DFT results

compound	space group	case	functional	total magnetic moment per atom [μB per atom]	measured
Ag2Pd5V	No. 139	-	DFT (r2SCAN)	0.00	-
O4TaV	No. 88	-	r²SCAN+U	0.33	-
InMo2	No. 164	-	DFT (r2SCAN)	0.00	-
hexagonal Laves phase Fe2Sc	No. 194	-	vdW-DF3-opt2	0.82	net moment 0.773 μB/atom (at 4 K, from magnetisation isotherms, on a powder)
Ir2Mg3Y4	No. 10	-	DFT (LDA)	0.00	-
Ni7Rh	No. 225	biaxial ε∥ = -1.6%, (001) plane	DFT (LDA)	0.55	-
Mn2Pd3	C2/m	-	DFT (r2SCAN)	0.00	-
Ra2Mn2OSe2F2	I4/mmm	-	DFT (r2SCAN)	0.00	-
AgCo3Cu2	No. 156	-	DFT-PBEsol	0.79	-
Co3Ga9Gd2	No. 63	-	DFT (r2SCAN)	0.00	-
Co2Au2In3Sn	Pmm2	-	SOGGA	0.23	-
La2O5Sn2	No. 2	-	r²SCAN+rVV10	0.00	-